[PBEsol+SOC] trigonal MnBa3Sb2O6 (P-3m1), at 9 gigapascals: computed band gap = 0.0 eV
[DFT-r2SCAN] tetragonal AgAcLiGe2 (I-4m2): Vzz(Li) = -0.07 ×10²¹ V/m², (Vxx − Vyy)/Vzz at the Li site = 0.00, Li quadrupolar coupling constant CQ (absolute value) = 0.066 MHz, max. NQR freq. (Li) = 0.033 MHz, Vzz(Ac) = 13.7 ×10²¹ V/m², (Vxx − Vyy)/Vzz at the Ac site = 0.00
[PET-OMat-S (machine-learned potential)] RuGeSi (P-62m) (remark: doubtful: the cell is unstable against strain in DFT): isotropic shear modulus μ (Hill approximation) = 11.14 GPa, VRH Young's modulus = 32.58 GPa, second-order elastic constant C11 = 171.7 GPa, second-order elastic constant C12 = 166.8 GPa, second-order elastic constant C13 = 114.3 GPa, second-order elastic constant C33 = 164.3 GPa
[DFT-r2SCAN] monoclinic ZnCu2La2 (C2/c): Vzz(La) = 10.2 ×10²¹ V/m², (Vxx − Vyy)/Vzz at the La site = 0.35, La quadrupolar coupling constant CQ (absolute value) = 50.8 MHz, max. NQR freq. (La) = 10.8 MHz, Vzz(Cu) = 6.19 ×10²¹ V/m², (Vxx − Vyy)/Vzz at the Cu site = 0.05
[DFT-r2SCAN] monoclinic SnP2O7 (P21/c): constant-volume specific heat (Cv, 298 K) = 0.534 kJ/(kg K)
[DFT-r2SCAN] trigonal Al2EuGe2 (P-3m1): unscreened plasma energy of the conduction electrons = 2.26 eV, lowest unscreened intraband plasma energy over electric-field directions = 1.38 eV, energy of the lowest plasmon mode = 14.42 eV, opaque-surface solar absorptance α_sol = 59 %, T_lum (film thickness 10 nm) = 32 %, width of the energy range where the principal components of Re ε differ in sign = 0.00 eV
[r²SCAN + SOC] orthorhombic Sn2Ti3O10 (Cmm2), n-type conduction: Seebeck coefficient α for a doping density of 1e+18/cm³ at 900 K = -682 μV/K, Seebeck coefficient α for a doping density of 1e+19/cm³ at 900 K = -484 μV/K, Seebeck coefficient α for a doping density of 1e+20/cm³ at 900 K = -291 μV/K, Seebeck coefficient α for a doping density of 1e+21/cm³ at 900 K = -128 μV/K
[DFT-r2SCAN] SrAl2Si2 (P-3m1): G = 44.8 GPa, tensile modulus = 109 GPa, Poisson's coefficient ν = 0.22, D_calc = 2.90 g/cm^3, bulk modulus −V(∂P/∂V) = 63.3 GPa, universal anisotropy index A^U = 0.35 [observed: bulk modulus = 64 GPa (alpha, trigonal CaAl2Si2-type, powder, 300 K, high-pressure synchrotron XRPD)]